DFT results

r2SCAN+rVV10 predicts that rhombohedral ordered Cs0.5Rb0.5PdTe2 (R-3m) has a volume of 31.4 Å³ per atom.
r2SCAN meta-GGA gives cubic RaPt2 (Fd-3m) a volume of 22.3 Å³ per atom.
r2SCAN+rVV10 predicts that hexagonal K3Tl3As2 (P-62m) has a volume of 33.1 Å³ per atom.
PBE0 gives monoclinic CdV2O6 (C2/m) a volume of 14.4 Å³ per atom. When it is measured, the volume is 12.01 Å³/atom (diffraction).
r2SCAN meta-GGA gives orthorhombic Ba2HgP2 (Ibam) a volume of 31.2 Å³ per atom.
DFT (PBEsol) gives rock-salt SrO ((111)-plane biaxial strain: -0.5%) a volume of 16.8 Å³ per atom. Measurements on unstrained SrO (Fm-3m) find a volume of 17.01 Å³/atom (diffraction).
DFT (PBE) gives tetragonal NaBaInGa2P4 (P-42m) a volume of 27.5 Å³ per atom.
r2SCAN meta-GGA predicts that tetragonal EuGa2Al2 (I4/mmm) has a volume of 20.0 Å³ per atom.
PBEsol+D3(BJ) predicts that hcp Cd (P6_3/mmc) (4 GPa) (remark: doubtful: the cell's symmetry or starting geometry may have kept it from a lower structure) has a volume of 18.5 Å³ per atom. Experiment gives Cd (P63/mmc) at ambient pressure a volume of 21.59 Å³/atom (diffraction).
optB88-vdW predicts that ZnO (F-43m) (+2.25% biaxial strain in the (001) plane) has a volume of 12.3 Å³ per atom. When unstrained ZnO (P63mc) is measured, the volume is 11.80 Å³/atom (diffraction).
r2SCAN+rVV10 predicts that tetragonal WSCl4 (I4/m) has a volume of 24.3 Å³ per atom. Experimentally, WSCl4 (P-1) has a volume of 26.27 Å³/atom (diffraction).
r2SCAN+rVV10 predicts that tetragonal SrRhN (P4_2/mmc) has a volume of 18.2 Å³ per atom.
r2SCAN meta-GGA gives Ag3AuO2 (R-3m) a volume of 17.8 Å³ per atom.
DFT (PBE) predicts that orthorhombic MgOs3B4 (Cmcm) has a volume of 10.6 Å³ per atom. Experimentally, it has a volume of 10.53 Å³/atom (diffraction).
DFT (PBEsol) predicts that tetragonal LiSc2O3 (I4_1/amd) has a volume of 10.0 Å³ per atom.
optB86b-vdW gives orthorhombic LiBi3O4Br2 (Amm2) a volume of 19.0 Å³ per atom.
PET-OMAD-S (machine-learned potential) gives tetragonal Sc2AlN3 (I4/mmm) a volume of 10.3 Å³ per atom.
PBE0 predicts that cubic Rb2SnF6 (Fm-3m) has a volume of 19.7 Å³ per atom.
r2SCAN meta-GGA predicts that tetragonal MgAg8Sb (P4/m) has a volume of 18.1 Å³ per atom.
DFT (PBEsol) predicts that trigonal RhAg (P3m1) has a volume of 15.0 Å³ per atom.
GFN1-xTB (tight binding) predicts that rhombohedral ordered Al0.5Ga0.5P (R3m) has a volume of 21.9 Å³ per atom.
PW91 gives KF (Fm-3m) (+3% biaxial strain in the (001) plane) a volume of 20.7 Å³ per atom. When unstrained KF (Fm-3m) is measured, the volume is 19.11 Å³/atom (diffraction).
HSE06+D3 gives triclinic BaSb2F12 (P-1) a volume of 14.6 Å³ per atom.
rVV10 predicts that orthorhombic GaB3N2P2 (Pmm2) has a volume of 14.0 Å³ per atom.
AM05 gives trigonal CaCd2Sb2 (P-3m1) a volume of 28.2 Å³ per atom. In the lab, it shows a volume of 28.44 Å³/atom (diffraction).
r2SCAN+rVV10 gives tetragonal Cs4BaI6 (P4/mmm) a volume of 46.5 Å³ per atom.
GFN1-xTB (tight binding) predicts that zinc-blende GaP (F-43m) has a volume of 22.5 Å³ per atom. Experimentally, it has a volume of 20.24 Å³/atom (diffraction).
DFT (PBEsol) gives perovskite KTaO3 ((001)-plane biaxial strain: -2.4%) a volume of 12.2 Å³ per atom. As measured, unstrained KTaO3 (Pm-3m) has a volume of 12.69 Å³/atom (298 K, diffraction).
r2SCAN+rVV10 gives tetragonal K5CoO2S (P4/mmm) a volume of 25.9 Å³ per atom.
DFT (PBE) predicts that orthorhombic Ta2NbCrP4 (Pmn2_1) (2/2 superlattice) has a volume of 15.2 Å³ per atom.
GFN1-xTB (tight binding) gives trigonal Ga4N3As (P3m1) a volume of 15.7 Å³ per atom.
r2SCAN+U gives CuMn2F6 (P21/c) a volume of 12.5 Å³ per atom.